* Ca4Fe [Pm-3m]: hybrid DFT (HSE06) (remark: without LO-TO splitting) highest optical phonon frequency at Γ 223 1/cm
* LiAg2AuSi2P4 [C2], temperature: 300: Boltzmann equation in r2SCAN r2SCAN Boltzmann-equation mean phonon linewidth relative to frequency at 300 K 12.20 %
* HfSe0.75S2.25 [P21/m], random solid solution: hybrid DFT (HSE06) bandgap to the lowest conduction state at the zone-edge wave vector (0.5, 0, 0) 1.91 eV, bandgap to the lowest conduction state at the zone-edge wave vector (0.5, 0, −0.5) 1.94 eV
* Zr2W3Si4 [Pnma]: DFT (r2SCAN) Drude plasma energy ħΩ_p 2.64 eV, Fermi velocity v_F (rms) 2.99 ×10⁵ m/s, electrical resistivity times electron MFP 22.8 ×10⁻¹⁶ Ω m², lowest Drude plasma frequency 1.91 eV, ħω_p (max) 3.24 eV, resistivity × MFP along the best axis 14.9 ×10⁻¹⁶ Ω m²
* Pd3Cd [I4/mmm]: DFT (r2SCAN) mean ε2 over 800–2500 nm (interband only, no Drude term) 32
* C12H6Se6 [C2/c], at 6 GPa: PET-OMat-S+D3(BJ) (machine-learned potential) V/N 11.6 A^3/atom [observed: C12H6Se6 (C2/c) at ambient pressure: volume = 16.01 Å³/atom (295 K, diffraction)]
* BaRh2GaAs [I4mm]: DFT (r2SCAN) V/N 21.4 A^3/atom
* VHfS3Se [P3m1]: vdW-DF-cx N(E) within ~0.2 eV of E_F 0.304 states/eV per atom, spin polarization near the Fermi level 60.03 %, max. atomic spin moment m_s 1.079 μB
* NZP-type CaZr4(PO4)6: DFT (r2SCAN) volumetric elastic modulus 92 GPa
* MgMo2O7 [P21/c], electrons: HSE06 + SOC thermoelectric power at 300 K and a carrier density of 1e+18 cm⁻³ -695 uV/K, thermoelectric power at 300 K and a carrier density of 1e+19 cm⁻³ -496 uV/K, thermoelectric power at 300 K and a carrier density of 1e+20 cm⁻³ -300 uV/K, thermoelectric power at 300 K and a carrier density of 1e+21 cm⁻³ -117 uV/K
* Ga3PSe3 [Pmn21]: DFT (r2SCAN) enthalpy of formation -0.65 eV per atom
* Ba2Sn3O8 [C2/m]: DFT (r2SCAN) B/G 2.86, longitudinal wave speed c_L 5.11 km s⁻¹, transverse sound velocity 2.49 km s⁻¹, average sound velocity 2.80 km s⁻¹, Debye temperature θ_D 329 K, lower limit of lattice thermal conductivity 0.88 W/(m K)
* Al3AsSe3 [Cm]: r2SCAN+rVV10 per-atom electron population of the occupied Al(3p) states 1.7, per-atom electron population of the occupied As(4s) states 1.4, VBM-referenced center of mass of the occupied As 4s partial DOS -11.32 eV, per-atom electron population of the occupied As(4p) states 3.9, VBM-referenced center of mass of the occupied As 4p partial DOS -3.07 eV, per-atom electron population of the occupied Se(4p) states 4.6
* FeSi [Pm-3m], Sn substituting for Fe, 25% Sn: PBEsol+DMFT max. long-lived d moment (PM state) 0.408 μB, max. d-shell μ_inst 1.701 μB
* KAgHfCl6 [P-31c]: r2SCAN+rVV10 main component V_zz of the EFG tensor at Hf -1.32 ×10²¹ V/m², quadrupole asymmetry parameter for hafnium 0.00, absolute value of the nuclear quadrupole coupling constant of hafnium 108 MHz, Hf NQR frequency ν_NQR (highest line) 23.1 MHz, main component V_zz of the EFG tensor at Cl 5.79 ×10²¹ V/m², quadrupole asymmetry parameter for chlorine 0.69
* BaPdSb [P-6m2], (10-10) face, half a layer of Ba termination above Sb: r2SCAN+rVV10 electron work function 2.72 eV